Simulation summary

Formula	Space group	Case	Theory	Remark	Result	experiment
titanium orthosilicate	I4̄, no. 82	-	MACE-MPA-0 (machine-learned potential)	-	elastic modulus C11 46.64 GPa; elastic modulus C12 -20.13 GPa; elastic modulus C13 9.13 GPa; elastic modulus C33 48.22 GPa; elastic modulus C44 -0.06 GPa	-
W5B21	P63/m	-	HSE06+D3	perhaps far from converged in the k-mesh; in the model cell's axes, which needn't be the real crystal's	elastic modulus C11 693 GPa; elastic modulus C12 114 GPa; elastic modulus C13 158 GPa; elastic modulus C33 609 GPa; elastic modulus C44 300 GPa; elastic modulus C66 290 GPa	-
rocksalt chromium nitride	Fm3̄m, no. 225	-	AM05	in the listed cell's axes, as a mean over any domains of the calculated R-3m structure	elastic modulus C11 608 GPa; elastic modulus C12 120 GPa; elastic modulus C13 120 GPa; elastic modulus C33 608 GPa; elastic modulus C44 149 GPa; elastic modulus C66 149 GPa	CrN (Fm-3m): C11 540 GPa (film, X-ray diffraction strain analysis of a polycrystalline coating)
NaLiZnTe₂	I4̄m2, no. 119	-	r2SCAN	doubtful: the cell is unstable against strain in DFT	elastic modulus C11 62.07 GPa; elastic modulus C12 4.51 GPa; elastic modulus C13 9.13 GPa; elastic modulus C33 53.97 GPa; elastic modulus C44 -42.87 GPa	-
RbCl₃	R3̄m, no. 166	using the KCl₃ cell parameters	PET-OMAD-S (machine-learned potential)	-	elastic modulus C11 16.97 GPa; elastic modulus C12 19.34 GPa; elastic modulus C13 16.45 GPa; elastic modulus C33 20.89 GPa; elastic modulus C44 -3.63 GPa	-
Au₃Ge	Pm3̄m, no. 221	-	PET-OMAD-S (machine-learned potential)	-	elastic modulus C11 106.9 GPa; elastic modulus C12 113.6 GPa; elastic modulus C44 -14.05 GPa	-
H₂Pb₂O₃	P3̄m1, no. 164	-	rev-vdW-DF2	-	elastic modulus C11 67.21 GPa; elastic modulus C12 38.22 GPa; elastic modulus C13 17.55 GPa; elastic modulus C33 49.24 GPa; elastic modulus C44 -3.77 GPa	-
SbAuF₆	R3̄, no. 148	-	MACE-MPA-0 (machine-learned potential)	-	elastic modulus C11 8.54 GPa; elastic modulus C12 12.41 GPa; elastic modulus C13 11.81 GPa; elastic modulus C33 17.29 GPa; elastic modulus C44 -7.89 GPa	-